Simulation summary

α′-Ag3In by r2SCAN -> lattice parameter a 4.190 Å, D_calc 9.895 g/cm³, avg. NN distance rNN 2.963 Å, average distance d_avg from Ag to the 12 nearest atoms 2.963 Å [measured: a = 4.144 Å (diffraction)]
2H-tungsten disulfide (P63/mmc, no. 194), C-on-S substitution by r2SCAN -> charge-state transition level (0/-) referenced to the VBM 0.34 eV, charge-state transition level (-/2-) referenced to the VBM 1.13 eV
Ta3Mo (Fm-3m, no. 225), neutral Mo vacancy, 32-atom cell by r2SCAN -> mean radial shift ⟨Δr⟩ of the defect's first neighbours (negative if inward) -0.077 Å, largest atomic shift in the host crystal 0.077 Å
Au3In (Pmmn), +2.25% biaxial strain in the (001) plane by r2SCAN (remark: doubtful) -> strain energy 5.964 meV atom⁻¹
Li4Co7O16 (P21, no. 4) by HSE06 -> heat of formation -1.22 eV atom⁻¹
Ga6Al2N5P3 (Cm) by vdW-DF-cx -> electronic density of states near the Fermi level (within about 0.4 eV) 0.036 states/eV per atom
Ca2Pt6SnB (R-3m, no. 166) by r2SCAN -> average volume per atom 18.6 Å3/atom
InAs/Hg0.4375Zn0.125Mg0.4375Se heterojunction (substrate: InAs(110)) by HSE06+SOC -> VBO (first layer relative to the second layer) 0.705 eV, calculated Eg(first layer) 0.300 eV, calculated Eg(second layer) 1.335 eV
Ta2C(0001)/Ru4Si3(001) by r²SCAN+rVV10 -> ideal work of separation 5.21 J/m^2, minimum distance across the interface d_min 2.56 Å, ΔΦ (film relative to the substrate) 0.503 eV
RbSrSb (P63/mmc, no. 194) by r2SCAN -> elastic constant C13 14.78 GPa, elastic constant C33 35.18 GPa, elastic constant C44 22.62 GPa, Hill-averaged Poisson ratio 0.216, longitudinal wave velocity of the polycrystalline aggregate 3.364 km s⁻¹, shear sound speed (polycrystalline) 2.025 km s⁻¹
SnV2Cl6 (C2/m, no. 12) by r²SCAN+U+rVV10 -> hole density-of-states effective mass 4.6 m_e, 300 K effective density of valence-band states NV 2.5e+20 per cm³, splitting between the top valence band and the next same-spin band 0.27 eV
Co2Pd14S7 (Fmm2, no. 42) by PBEsol -> G-modulus 49 GPa, elastic modulus 133 GPa
In0.0625Ga0.9375P0.9375Sb0.0625/In0.125Al0.75Ga0.125P heterojunction (substrate: GaAs0.375P0.625(001)) by HSE06+SOC -> CBO (second layer relative to the first layer) -0.382 eV, VBO (first layer relative to the second layer) 0.614 eV, calculated Eg(first layer) 1.961 eV, calculated Eg(second layer) 2.193 eV
pentafluorophenylsilver(110) surface (Cmcm, no. 63), terminated by F over F, C, CF and C, from the bulk band edges by HSE06 -> surface EA 3.17 eV
Ce3N2Te2 (C2/m) by r2SCAN -> ωp 0.45 eV, Fermi velocity vF (rms) 0.31 ×10⁵ m/s, ρ0 × λ 100 ×10⁻¹⁶ Ω m², minimum plasma frequency 0.31 eV, largest principal plasma frequency 0.56 eV, ρλ along the most favorable axis 71.4 ×10⁻¹⁶ Ω m²
BaCoN3 (C2/m, no. 12) by r2SCAN -> electron DOS effective mass 5.8 m_e, conduction band effective density of states Nc at 300 K 3.5e+20 per cm³, gap to the next-higher conduction band in the same spin channel 0.03 eV, effective mass of holes 1.4 m_e, hole density-of-states effective mass 4.3 m_e, 300 K effective density of valence-band states NV 2.3e+20 per cm³